Calculated properties

Compound & Space group & System & Method & Average volume per atom [A^3/atom] & experiment \\
\hline
InIrSe3 & R-3 & - & r²SCAN+rVV10 & 24.4 & - \\
monoclinic CaFeOS & P2$_1$ & under biaxial strain of +2.4% in the (100) plane & PET-OMat-S+D3(BJ) (machine-learned potential) & 18.5 & unstrained CaFeOS (P63mc): volume 17.29 Å³/atom (293 K, diffraction) \\
monoclinic ordered Si$_{0.5}$Ge$_{0.5}$O$_2$ & C2/c & - & MACE-MPA-0 (machine-learned potential) & 13.0 & - \\
bcc Sn & Im-3m & - & r2SCAN & 26.8 & Sn (I41/amd): volume 27.06 Å³/atom (298 K, diffraction) \\
W & I4/mmm & - & PBEsol & 16.0 & W (Im-3m): volume 15.85 Å³/atom (diffraction) \\
cubic ordered MgIn$_{0.5}$Ga$_{0.5}$ & Fm-3m & - & r2SCAN & 20.9 & - \\
cubic Ca$_3$ZnO & Pm-3m & under biaxial strain of +1% in the (110) plane & HISS & 22.9 & - \\
YSi3 & I4/mmm & - & MACE-MPA-0 (machine-learned potential) & 17.7 & - \\
rhombohedral Pu$_2$Rh$_3$Al & R-3m & - & r2SCAN & 17.7 & - \\
NaAg2CrCl6 & P21/c & - & r²SCAN+U & 21.9 & - \\
CaNi3Al2 & P6/mmm & - & SevenNet-l3i5 (machine-learned potential) & 15.2 & - \\
triclinic MnSi$_3$P$_5$ & P1 & - & r2SCAN & 15.8 & - \\